Crystal	Space group	System	Functional	Remark	Result	experimental value
LiLaO2	P21/c	-	r²SCAN	-	field gradient Vzz (Li) -0.106 ×10²¹ V/m²; field gradient's asymmetry (Li) 0.68; quadrupole coupling size (Li) 0.102 MHz; highest NQR line (Li) 0.055 MHz; field gradient Vzz (La) 7.41 ×10²¹ V/m²; field gradient's asymmetry (La) 0.94	-
tetragonal Na<sub>2</sub>Be<sub>5</sub>O<sub>6</sub> (sodium beryllium oxide)	P-4m2	-	r²SCAN	-	density 2.81 g/cm³; energy above competing phases 181 meV/atom; cohesive energy 5.39 eV/atom	-
inverse perovskite Ba<sub>3</sub>PbO	-	-	r²SCAN+rVV10	-	interband ε2 (0.5 eV) 14; interband ε2 (0.75 eV) 14; interband ε2 (1 eV) 12; interband ε2 (1.25 eV) 11; interband ε2 (1.5 eV) 11; interband ε2 (2 eV) 13	-
monoclinic SnBF<sub>4</sub>	P2<sub>1</sub>/c	-	HSE06	-	calculated band gap with spin-orbit coupling 0.33 eV	-
monoclinic Au<sub>8</sub>Zn<sub>2</sub>Ge (gold zinc germanide)	Cm	-	r²SCAN	-	electrons per atom (filled shells, Ge 4p) 3.1; band centre from the Fermi level (filled shells, Ge 4p) -4.03 eV	-
C6H5Ag2ClO5S	P21/c	-	r²SCAN+rVV10	-	electrons per atom (filled shells, O 2p) 4.9; band centre from the valence band top (filled shells, O 2p) -4.52 eV; electrons per atom (filled shells, S 3p) 1.3; band centre from the valence band top (filled shells, S 3p) -7.41 eV; electrons per atom (filled shells, Cl 3p) 5.0; band centre from the valence band top (filled shells, Cl 3p) -4.17 eV	-
double perovskite Ca<sub>3</sub>WO<sub>6</sub> (010)/cubic Si (100) interface, lattice match 4	-	-	r²SCAN+rVV10	-	work of separation 1.60 J/m²; shortest distance across 1.65 Å; interface dipole -1.97 eV	-
zinc-blende BP	F-43m	-	r²SCAN	-	mean phonon frequency (B) 686 cm-1; mean phonon frequency (P) 417 cm-1	-
orthorhombic Y<sub>3</sub>RuB<sub>7</sub> (yttrium ruthenium boride)	Cmcm	-	r²SCAN	-	bulk modulus 177 GPa	-
Ca2HfO4	Pbca	at 600 K	r²SCAN	-	lattice thermal conductivity 2.8 W/(m K); isotopically pure lattice thermal conductivity 2.8 W/(m K); lattice thermal conductivity in 100 nm grains 2.4 W/(m K); lattice thermal diffusivity 0.99 mm²/s; isochoric heat capacity 2.84 MJ/(m³ K); heat capacity weighted anharmonic linewidth percent of frequency 4.7	-
tetragonal La<sub>10</sub>Se<sub>19</sub> (lanthanum selenide)	P4<sub>2</sub>/n	selenium-site antimony (SbSe), 8g position, fractional coordinates 0.07, 0.61, 0.75, growth environment where the defect forms most readily	r²SCAN+rVV10 with HSE06 band edges	-	formation energy with Fermi level at valence band top (charge -1) 1.17 eV	-
orthorhombic CaAlO(BO<sub>3</sub>)	Ccc2	aluminum antisite on the boron site (AlB)	r²SCAN with HSE06 band edges	-	unpaired electrons (charge +1) 1; unpaired electrons (charge 0) 0.00; unpaired electrons (charge -1) 1	-
CrB-type NiB (010)/monoclinic AlNbO<sub>4</sub> (001) interface	-	-	r²SCAN+rVV10	-	shortest distance across 2.15 Å; interface dipole 0.93 eV	-
orthorhombic KUWO<sub>6</sub> (potassium uranium tungsten oxide)	Imma	-	HSE06	-	calculated band gap 2.53 eV	-
tetragonal MoSi<sub>2</sub> (001)/palmierite-type Ba<sub>3</sub>V<sub>2</sub>O<sub>8</sub> (01-12) interface	-	-	r²SCAN+rVV10 with HSE06 band edges	this method failed a lab check: a barrier's change between two metals on one substrate	electron barrier 1.21 eV; hole barrier 4.13 eV	-
orthorhombic W<sub>2</sub>MoCoB<sub>3</sub> (tungsten molybdenum cobalt boride)	Cmcm	-	r²SCAN	-	states at the Fermi level per eV per atom of its element (W 5d) 0.55; states at the Fermi level per eV per atom of its element (Mo 4d) 0.50; states at the Fermi level per eV per atom of its element (Co 3d) 0.92; states at the Fermi level per eV per atom of its element (B 2p) 0.095	-
a-Hf<sub>0.85</sub>Si<sub>0.15</sub>O<sub>1.41</sub>N<sub>0.4</sub>	-	-	r²SCAN+rVV10	a learned potential made the glass	density 8.68 g/cm³	-
inverse spinel Mg<sub>2</sub>SnO<sub>4</sub>	Imma	tin-site vanadium	r²SCAN with HSE06 band edges	-	unpaired electrons (charge +1) 0.00; unpaired electrons (charge 0) 1; unpaired electrons (charge -1) 2	-
spinel Y<sub>2</sub>MgS<sub>4</sub>	-	sulfur-site fluorine (FS)	r²SCAN with HSE06 band edges	further charges may be stable	transition level above valence band (+1/0) 2.74 eV; transition level below conduction band (+1/0) 0.04 eV	-
Zn2TeSe	P-4m2	electrons	HSE06 with spin–orbit coupling	-	highest power factor over relaxation time (with a coefficient of at least 100 microvolt per K, 600 K) 4.0 ×10¹⁰ W/(m K² s); highest power factor over relaxation time (with a coefficient of at least 100 microvolt per K, 900 K) 7.9 ×10¹⁰ W/(m K² s)	-
cubic Pu-Bi compound PuBi	Fm-3m	-	r²SCAN+rVV10	-	wavelength (dip in reflectance) 510 nm; reflectance (dip in reflectance) 33 %	-
K5S5U	C2/m	-	r²SCAN+rVV10	-	mean Bader charge (K) 0.80 e; mean Bader charge (U) 2.21 e; mean Bader charge (S) -1.24 e	-
trigonal BaBiSbO<sub>6</sub>	P-31c	-	r²SCAN	-	mean electron mass 0.56 m_e	-
half-Heusler HfRuSb	-	-	PBEsol with spin–orbit coupling	-	superconducting gap 0.39 meV; gap spread 19 %; London penetration depth 62 nm; coherence length 110 nm; Sommerfeld coefficient with phonon enhancement 13 mJ/(K² mol of formula units); states of both spins at Fermi level 1.13 per eV per atom	-
chalcopyrite AgGaSe2	I-42d	-	HSE06	-	calculated band gap 1.39 eV	band gap 1.83 eV (polycrystal, 10 K, photoluminescence)
tetragonal Ga<sub>2</sub>AlAsSb<sub>2</sub>	I-4m2	under uniaxial strain of -1% in the [110] direction	r²SCAN	-	lowest optical phonon at the zone centre (negative if imaginary) 48.45 cm⁻¹	-
orthorhombic LaScO<sub>3</sub>	Pnma	oxygen-site nitrogen (NO), Wyckoff position 8d at (0.2, 0.55, 0.7), chemical potential limit that minimizes the defect formation energy	r²SCAN with HSE06 band edges	-	formation energy with Fermi level at valence band top (charge +3) -1.60 eV; formation energy with Fermi level at valence band top (charge +2) -0.61 eV; formation energy with Fermi level at valence band top (charge 0) 2.05 eV; formation energy with Fermi level at valence band top (charge -1) 4.16 eV	-
rhombohedral CaNi<sub>2</sub>RuO<sub>6</sub> (calcium nickel ruthenium oxide)	R3	-	r²SCAN	-	mean spins with what they induce (Ru) 2.67 μB	-
CmBO3	Pnma	-	r²SCAN	-	mean Bader charge (Cm) 2.23 e; mean Bader charge (B) 2.40 e; mean Bader charge (O) -1.54 e	-
tetragonal Pd-Cu-Ag compound Pd<sub>5</sub>CuAg<sub>4</sub>	P4/mmm	-	r²SCAN	-	shear modulus 44.1 GPa; Young's modulus 120 GPa; Poisson ratio 0.36; density 11 g/cm³; hydrostatic bulk modulus 145 GPa; universal anisotropy index 1.5	-
orthorhombic AlGe<sub>3</sub>O<sub>8</sub>	Cmmm	(100) slab	r²SCAN+rVV10	-	work function 8.48 eV	-
tetragonal NaBiWMoO<sub>8</sub>	I-4	-	r²SCAN shifted to the HSE06 gap with spin–orbit coupling	-	onset of direct absorption at 1 per μm 3.90 eV; calculated onset above band gap 0.36 eV; onset of direct absorption at 10 per μm 4.00 eV; direct absorption at 589 nm 0.00 per μm; efficiency of an ideal solar cell 0.5 μm thick by direct absorption 0.1 %	-